Computed values

Cu7ZnAl4 (P-1, triclinic) was studied in r2SCAN, where its incompressibility equals 138 GPa.
Within PBEsol, Ca2Ag2AlSn3 (Cm, monoclinic) (pressure: 0.5 GPa) is found to have an incompressibility of 61 GPa.
Within r2SCAN, LaMg2Pd (Cmcm) is found to have an incompressibility of 56 GPa.
Within MACE-MPA-0+D3(BJ) (machine-learned potential), BaP2HfO6 (R-3m, rhombohedral) (at the lattice parameters of BaB2HfO6) (remark: doubtful: a control may not isolate what it is meant to, or may not be quite as described) is found to have an incompressibility of 96 GPa.
Within r2SCAN+rVV10, HfNi3 (R-3m, rhombohedral) is found to have an incompressibility of 207 GPa.
MnIr4CuAl2 (P4/mmm, tetragonal) was studied in PET-OMat-S (machine-learned potential), where its incompressibility equals 225 GPa.
Li3In(BO3)2 (P21/c) was studied in r2SCAN, where its incompressibility equals 90 GPa.
Within r2SCAN+rVV10, RbBi5Nb4O18 (Cm, monoclinic) is found to have an incompressibility of 61 GPa.
Within r2SCAN, silicon monobromide (P-3m1, trigonal) is found to have an incompressibility of 22 GPa.
Within r2SCAN, ordered Ge0.25Si0.75C (P6_3mc, hexagonal) is found to have an incompressibility of 218 GPa.
Within r2SCAN, CuCdAlTe3 (Cm, monoclinic) is found to have an incompressibility of 49 GPa.
Within r2SCAN, Re3N (P-6m2) is found to have an incompressibility of 417 GPa. Measurements on it find a bulk modulus of 395 GPa (hexagonal, powder, experimental bulk modulus from cited work).
Ni3InAl2 (P4/mmm, tetragonal) was studied in PET-OMat-S (machine-learned potential), where its incompressibility equals 138 GPa.
Within r2SCAN, Sr2Ca2Sb2O (I4/mmm) is found to have an incompressibility of 49 GPa.
Sc2HfNiIr2Al3 (Amm2, orthorhombic) was studied in r2SCAN, where its incompressibility equals 147 GPa.
Within r2SCAN, BaPd2Au (R-3m, rhombohedral) is found to have an incompressibility of 91 GPa.